First-principles data

KSb(CO3)2 (C2/c)
functional: r²SCAN
unsigned quadrupole coupling constant (QCC) of Sb: 388 MHz
position of the highest-frequency peak in the antimony NQR spectrum: 112 MHz
zz component of the C electric-field-gradient tensor in its principal axis system: 2.61 ×10²¹ V/m²
electric field gradient asymmetry η at the carbon nucleus: 0.77

tetragonal ordered Zr₃ZnAl₀.₅In₁.₅ (I4mm), on the lattice of Ti6Zn2AlIn3
functional: r²SCAN
lowest ω_opt(Γ) (< 0 if imaginary): 97.83 cm^-1

cubic double perovskite Sr₂GaSbO₆, p-type carriers
functional: r²SCAN + spin-orbit coupling
Seebeck coefficient at 900 K and a carrier concentration of 1e+18 cm⁻³: 834 μV/K
Seebeck coefficient at 900 K and a carrier concentration of 1e+19 cm⁻³: 636 μV/K
Seebeck coefficient at 900 K and a carrier concentration of 1e+20 cm⁻³: 438 μV/K
Seebeck coefficient at 900 K and a carrier concentration of 1e+21 cm⁻³: 241 μV/K

cubic Mg₆VO₈ (Fm-3m)
functional: r²SCAN+U
magnetic moment: 0.07 μ_B/atom

rhombohedral Mn₂FeCr₃O₈ (R-3m), temperature: 300, mass of: Mn, mass: 75.0
functional: Boltzmann equation in r²SCAN+U, with Mn's mass set to 75
remark: without scattering by spins
b-axis κL at 300 K (r2SCAN+U, phonon BTE, one element's mass altered): 24.96 W/m·K
r²SCAN+U Boltzmann transport lattice thermal conductivity κ_lat along c at 300 K with one element assigned a different mass: 24.23 W/m·K

monoclinic Fe₈Al₂Si (C2/m)
functional: Meep, on r²SCAN
wire-grid polarisation extinction ratio for 248 nm light: 23.6 dB
wire grid polarizer transmission (248 nm): 44 %

amorphous 77Ga₂O₃·12.4ZnO·10.6SnO₂
functional: r²SCAN with HSE06's shift
remark: a learned potential made the glass
RI at 633 nm: 1.906

TeSeO4 (C2221)
functional: r²SCAN+D3(BJ)-ATM
remark: doubtful: it includes the strain energy of another functional's geometry
alloy formation enthalpy from the P41212 parent compounds TeO₂ and SeO₂: 14.12 meV/atom

rhombohedral V₂Co₃Zn₂ (R-3m)
functional: r²SCAN
slope of ln(magnetic moment) vs. ln(volume): 0.74
bulk modulus: 164 GPa

rhombohedral Hf₅N₄ (R-3m), (10-11) face, 5.5 Å film
functional: r²SCAN
mean NN distance: 2.113 Å
film thickness t from the outermost nuclear positions: 5.139 Å
closest atom–atom distance: 2.017 Å

orthorhombic hafnium oxide (HfO₂) (Pca2₁), defect pair of substitutional tantalum on the hafnium site and substitutional zirconium on the hafnium site
functional: HSE06
ε(+/0) − Ev: 4.67 eV
Ec − ε(+/0): 1.42 eV
ε(0/−) − Ev: 5.15 eV
Ec − ε(0/−): 0.94 eV
ε(−/3−) − Ev: 5.27 eV
Ec − ε(−/3−): 0.82 eV

monoclinic Sr₃Cr₂ZrO₉ (C2)
functional: r²SCAN+U
C11: 324 GPa
C12: 103 GPa
C13: 109 GPa
C22: 310 GPa
C23: 105 GPa
C33: 305 GPa

monoclinic Zr₄W₂C₃P₃ (C2/c)
functional: r²SCAN
occupied P 3p band center relative to the Fermi level: -3.82 eV

tetragonal Zr₂TiAuO (P4/mmm)
functional: r²SCAN
average volume per atom: 16.3 Å³ per atom

rhombohedral RbNa₂NpI₆ (R3)
functional: r²SCAN+rVV10
atomisation energy per atom: 3.14 eV per atom
ρ_calc: 4.43 g cm⁻³
formation energy E_f calculated with spin–orbit coupling (SOC): -1.427 eV per atom

hexagonal TiMnSn (P6₃/mmc)
functional: r²SCAN
optical reflectivity R at 450 nm: 45 %
optical reflectivity R at 550 nm: 49 %
optical reflectivity R at 633 nm: 48 %
optical reflectivity R at 650 nm: 48 %

triclinic Er₆NiI₁₀ (P-1)
functional: HSE06
remark: 4f levels left out
theoretical Eg: 1.00 eV

spinel zinc manganite
functional: r²SCAN+U
bulk modulus B: 157 GPa
expt.: bulk modulus 197 GPa (powder, high-pressure X-ray diffraction)

MnTiV2O6 (P1)
functional: r²SCAN+U and HSE06
ε∞: 5.44
lattice contribution to the permittivity ε_latt: 13.9
refraction index: 2.33
birefringence Δn: 0.116
R (below Eg): 0.160
high-frequency polarizability α∞: 15.0 Å³ per formula unit

CaPtGe3 (I4mm)
functional: r²SCAN
DOS(EF): 0.28 per eV per atom

orthorhombic LiZnI₃ (Cmc2₁)
functional: HSE06+D3
theoretical smallest direct gap: 4.02 eV
theoretical band gap with SOC: 3.65 eV
ρ_calc: 4.88 g cm⁻³
E_compound − E_competing phases: 8 meV/atom

cubic CoNiZnGe (F-43m)
functional: r²SCAN
Fermi-level DOS projected onto Co 3d orbitals (per eV per Co atom): 0.39
Fermi-level DOS projected onto Ni 3d orbitals (per eV per Ni atom): 0.22
Fermi-level DOS projected onto Zn 3d orbitals (per eV per Zn atom): 0.012
Fermi-level DOS projected onto Ge 4s orbitals (per eV per Ge atom): 0.040
Fermi-level DOS projected onto Ge 4p orbitals (per eV per Ge atom): 0.21

NaCuZr2F11 (P-1), (001) surface, ending in half a plane of Na over F, from the bulk band edges
functional: r²SCAN
surface ionization energy: 7.30 eV

Mg6GaSn2 (Immm)
functional: r²SCAN
occupation n_5p per Sn atom: 4.5
occupied Sn 5p band center relative to the Fermi level: -2.09 eV